Simulation summary

Calculations on Cs3Sr(BO3)2 in P-3m1 with HSE06 hybrid DFT yield a calculated spin-resolved band gap (one channel) of 5.16 eV.

With G0W0@r2SCAN (with r2SCAN's spin-orbit coupling added), we obtain for Ca2OBr2 in P2_1/m, monoclinic a calculated direct bandgap Eg,dir (G0W0 with SOC) of 6.25 eV and a calculated G₀W₀+SOC gap difference Eg(direct) − Eg(fundamental) of 0.00 eV.

With r2SCAN+U, we obtain for AmCrO3 in Pnma, orthorhombic an oxygen 2p occupation number per atom of 4.9 and an O 2p-band center vs. VBM (occupied states) of -4.45 eV.

Calculations on AlNaCs2Br5F in I4mm, tetragonal with DFT-LDA (remark: doubtful: the cell and its end members may not have kept one structure) yield a mixing enthalpy with respect to Fm-3m Cs2NaAlF6 and Fm-3m Cs2NaAlBr6 of 8.263 meV per atom.

Calculations on In3ZrHf2Mg6 in C2/m, monoclinic with DFT (PBEsol) yield a lowest zone-centre optic mode frequency (negative when imaginary) of 75.47 cm⁻¹.

Calculations on HgMg2S3 in Fdd2, orthorhombic with r2SCAN meta-GGA yield an effective mass of electrons of 0.28 m_e.

As measured, HfNBr (R-3m) has a = 3.61, c = 29.294 Å (single crystal, single-crystal X-ray diffraction). With r2SCAN+D3(BJ), we obtain for β-hafnium nitride bromide a mass density of 8.224 g/cm3, an average nearest-neighbour interatomic distance of 2.372 Å, a lattice constant a of 3.604 Å and an average distance from the Hf site to its 4 nearest neighbors of 2.131 Å.

Calculations on MoV3Cs2F12 in R-3m, rhombohedral with HSE06 hybrid DFT yield a calculated spin-resolved band gap (one channel) of 8.60 eV.

Calculations on SrCuF4 in I4/mcm with r2SCAN meta-GGA yield a bulk modulus of 74 GPa.

Calculations on AuPd3Cr in C2/c, monoclinic with r2SCAN meta-GGA yield a Cr–Pd nearest-neighbor distance of 2.76 Å, a Pd–Pd nearest-neighbor distance of 2.77 Å and a Pd–Au nearest-neighbor distance of 2.78 Å.

Calculations on AlPdAu2 in P4/mmm, tetragonal with r2SCAN meta-GGA yield a formation energy from the elements of -0.39 eV atom⁻¹.

Calculations on holes in La2Zr2O5Se2 in I4/mmm with HSE06 + SOC yield a maximum PF/τ at 300 K of 4.3 ×10¹⁰ W/(m K² s), a maximum PF/τ at 600 K of 7.8 ×10¹⁰ W/(m K² s) and a maximum PF/τ at 900 K of 13 ×10¹⁰ W/(m K² s).

With DFT (PBEsol), we obtain for Fe3W2P in P6_3/mmc, hexagonal an average volume per atom of 11.7 A^3/atom.

With r2SCAN+U, we obtain for ScInCrF6 in C2 a scandium 3d occupation number per atom of 1.0, a Sc 3d-band center vs. VBM (occupied states) of -6.35 eV, an indium 5s occupation number per atom of 1.9, an In 5s-band center vs. VBM (occupied states) of -2.22 eV, an indium 5p occupation number per atom of 0.3 and an In 5p-band center vs. VBM (occupied states) of -5.68 eV.

Calculations on RbLiGa2Cl8 in R-3 with r2SCAN+rVV10 shifted to the HSE06 gap yield a refractive index in the long-wavelength limit of 1.71, an ε∞ of 2.94, a refractive index at 589 nm of 1.74, a birefringence in the long-wavelength limit of 0.014, a birefringence at a wavelength of 589 nm of 0.016 and an Abbe number of 45.

With r2SCAN + SOC, we obtain for CB electrons in Cu3KTe2 in C2/m, monoclinic (remark: The undoped crystal's own electrons and holes change the coefficient by 10 μV/K or more up to 10¹⁸ per cm³ at 900 K, and the second set's often at heavier doping and lower temperature too. Those values hang on the gap, and on giving electrons and holes the same relaxation time. r2SCAN usually makes a gap too narrow. HSE06 gives these bands a gap of 1.28 eV) a maximum PF/τ at 300 K of 11 ×10¹⁰ W/(m K² s), a maximum PF/τ at 600 K of 29 ×10¹⁰ W/(m K² s) and a maximum PF/τ at 900 K of 45 ×10¹⁰ W/(m K² s).